First-principles data

compound	space group	system	experiment	theory	remark	result
tetragonal ScPdGaAl4	#123	-	-	PBEsol	-	mean atomic volume 16.8 Å³/atom
rhombohedral LiPmTe2	#166	-	-	r2SCAN+rVV10	-	mean atomic volume 29.7 Å³/atom
Cs2RbInP2	Ibam	Cs vacancy	-	r2SCAN+rVV10 with HSE06 band edges	further charges may be stable	acceptor level (-1/0) above E_v 0.35 eV; acceptor level (-1/0) below E_c 1.21 eV
In3Ga8	Immm	-	-	r²SCAN	-	unscreened free-electron (Drude) plasma energy 6.82 eV; lowest of the three principal unscreened plasma energies 5.58 eV; energy of the lowest plasmon mode 12.84 eV; quasi-static Q_LSPR (−ε_1/ε_2) at 633 nm 0.68; solar energy absorption of an opaque layer 21 %; VLT (10 nm film) 10 %
InOF(011)/SrZrN2(10-14) stack	-	-	-	r2SCAN+rVV10 with HSE06 band edges	-	valence-band offset (InOF minus SrZrN2) -2.72 eV; conduction-band offset (InOF minus SrZrN2) -0.73 eV
clinoferrosilite (FeSiO3)	-	-	FeSiO3 (Pbca): volume = 10.94 Å³/atom (diffraction)	r2SCAN+U	-	mean atomic volume 11.0 Å³/atom
orthorhombic HfAgIn	#63	-	-	r²SCAN	-	color coordinate L* 79; CIE a* 0.00; CIE b* -1; chroma C* 1
monoclinic AgBi2Se3Cl	#11	vacant Ag site (Va_{Ag}), under the most favorable growth conditions for the defect	-	r2SCAN+rVV10 with HSE06 band edges	further charges may be stable	charge-state +1 formation energy (E_F at the VB maximum) 0.46 eV; charge-state -1 formation energy (E_F at the VB maximum) 0.64 eV
tetragonal Ba2Pd4Zn3Ga	#115	-	-	r²SCAN	-	unscreened free-electron (Drude) plasma energy 3.73 eV; lowest of the three principal unscreened plasma energies 2.53 eV; energy of the lowest plasmon mode 10.24 eV; quasi-static Q_LSPR (−ε_1/ε_2) at 633 nm 0.61; solar energy absorption of an opaque layer 36 %; VLT (10 nm film) 34 %
monoclinic Ga8Te7Se5	#6	-	-	DD-r2SCANH with spin-orbit coupling	-	calculated energy band gap 1.88 eV
monoclinic ZnThBr6	#12	-	-	HSE06+D3(BJ)	-	lowest zone-center optical phonon frequency (negative if imaginary) 44.07 cm^-1
monoclinic CaPdNpSe3	#11	-	-	r²SCAN	-	magnetic moment 0.60 Bohr magnetons per atom